Calculated properties

At the r2SCAN meta-GGA level, Cu2Te2S [C2/m] (biaxial ε∥ = +1.5%, (001) plane) shows a lowest optical phonon at the zone centre (negative if imaginary) of 42.66 cm⁻¹.

At the r2SCAN meta-GGA level, La2Pd5Zn2 [P4/mmm] shows a wavelength (dip in reflectance) of 570 nm and a reflectance (dip in reflectance) of 43 %.

At the r2SCAN+rVV10 shifted to the HSE06 gap level, K2ScNpTe4 [P2/m] shows a computed onset above band gap of 0.02 eV, an onset of direct absorption at 10 per μm of 2.11 eV, a direct absorption at 589 nm of 9.9 per μm and an efficiency of an ideal solar cell 0.5 μm thick by direct absorption of 27.3 %.

At the HSE06 hybrid DFT level, InGa4AlSb6 [Pm] shows a computed widest gap near the Fermi level of 0.756 eV and a computed gap between filled and empty levels of 0.756 eV.

According to r2SCAN+rVV10 and r2SCAN, Ba2MgSnS5 [Cmc21] (remark: signs depend on the cell's orientation) has a piezoelectric stress coefficient (e15) of -0.52 C/m², a piezoelectric stress coefficient (e24) of 0.27 C/m², a piezoelectric stress coefficient (e31) of -0.13 C/m², a piezoelectric stress coefficient (e32) of 0.27 C/m² and a piezoelectric stress coefficient (e33) of 0.11 C/m².

At the r2SCAN+U and HSE06 level, Sr2MnTiO5 [Ima2] shows a static dielectric constant of 37.6.

According to r2SCAN meta-GGA, Rh2Pt9Ag [P4/mmm] has a nearest neighbours (Pt–Pt) of 2.75 Å, a nearest neighbours (Rh–Pt) of 2.75 Å and a nearest neighbours (Pt–Ag) of 2.78 Å.

At the r2SCAN meta-GGA level, Ca2CuTaO6 [P21/m] shows a reflectance (450 nm) of 13 %, a reflectance (550 nm) of 22 %, a reflectance (633 nm) of 25 % and a reflectance (650 nm) of 25 %.

At the r2SCAN meta-GGA level, CoCuIn3 [P3m1] (biaxial ε∥ = +1%, (11-20) plane) shows a strain normal to the (11-20) plane of -0.843 %.

At the r2SCAN meta-GGA level, Na3Tb2TmS6 [C2/m] shows a volume of 22.5 Å³/atom.

At the r2SCAN meta-GGA level, NbPd5Zn4 [P4/mmm] shows a bulk modulus of 170 GPa.

Measurements on Ca4IrO6 (R-3c) find an ordered moment of 0.42 μB (for Ir, 4 K, neutron powder diffraction). According to PBE0, Ca4IrO6 [R-3c] (remark: the magnetic order is undecided) has a largest atomic moment of 0.50 μB, a magnetisation of 0.08 T and a lead of parallel spins over the best other order of -1 meV per magnetic atom.

At the r2SCAN meta-GGA level, LaRh2SnAs [P4/nmm] shows a mean Bader charge (La) of 1.62 e, a mean Bader charge (Rh) of -0.73 e, a mean Bader charge (Sn) of 0.17 e and a mean Bader charge (As) of -0.33 e.

In experiments on unstrained NbSe2 (P-6m2), the volume is 22.24 Å³/atom (diffraction). According to r2SCAN+D3(BJ), NbSe2 [P6_3mc] (-0.5% uniaxial deformation along [11-20]) has a volume of 21.8 Å³/atom.

According to HSE06 hybrid DFT, KNbH2Cl8 [P-1] has a computed band gap of 3.47 eV.

According to HSE06 hybrid DFT, Ti2Co2SiGe [P21/m] (2 + 2 superlattice) has a volume of 13.0 Å³/atom.

According to r2SCAN+U, LiCuO2 [R-3m] has a density of 4.98 g/cm³ and an energy above competing phases of 9 meV/atom.

When undoped Li4WO5 (P-1) is measured, the optical gap is 4.12 eV (powder, absorption onset in UV-Vis diffuse reflectance). According to r2SCAN meta-GGA, a Co dopant on a Li site (site 2 of 5) in Li4WO5 [P-1] (on 1 of 16 sublattice sites) has a computed widest gap near the Fermi level of 1.185 eV and a computed gap between filled and empty levels of 1.038 eV.

At the r2SCAN meta-GGA level, SrPdCuAs2 [P4/nmm] shows a unscreened plasma energy of free electrons of 3.92 eV, a least unscreened plasma energy over polarisations of 2.58 eV, a lowest plasmon of 13.88 eV, a plasmonic quality −ε1/ε2 at 633 nm of 0.60, a sunlight absorbed by an opaque piece of 45 % and a daylight through a 10 nm film of 64 %.

At the r2SCAN+rVV10 level, BaMgCdBr6 [P-31c] shows a computed least direct gap of 4.15 eV.

At the r2SCAN meta-GGA level, Ag4AuBi [Pmma] shows an electrons per atom (filled shells, Bi 6p) of 3.6 and a band centre from the Fermi level (filled shells, Bi 6p) of -3.04 eV.

At the r2SCAN meta-GGA level, Ti5SnN [C2/m] shows a volume of 15.6 Å³/atom.

According to r2SCAN meta-GGA, Ba2Bi2O2S3 [C2/m] (-2.25% (100) biaxial strain, out-of-plane dimension fixed) has a static dielectric constant of 37.3.

At the r2SCAN+SOC level, mobile holes (h⁺) in Ag6Te2Se [C2/m] (remark: The undoped crystal's own electrons and holes change the coefficient by 10 μV/K or more up to 10¹⁹ per cm³ at 300 K, up to 10²⁰ at 600 K and up to 10²⁰ at 900 K, and the second set's often at heavier doping and lower temperature too. Those values, of which some even have their sign reversed, hang on the gap, and on giving electrons and holes the same relaxation time. r2SCAN usually makes a gap too narrow. HSE06 gives these bands a gap of 0.07 eV) shows a highest power factor over relaxation time (with a coefficient of at least 100 microvolt per K, 600 K) of 16 ×10¹⁰ W/(m K² s).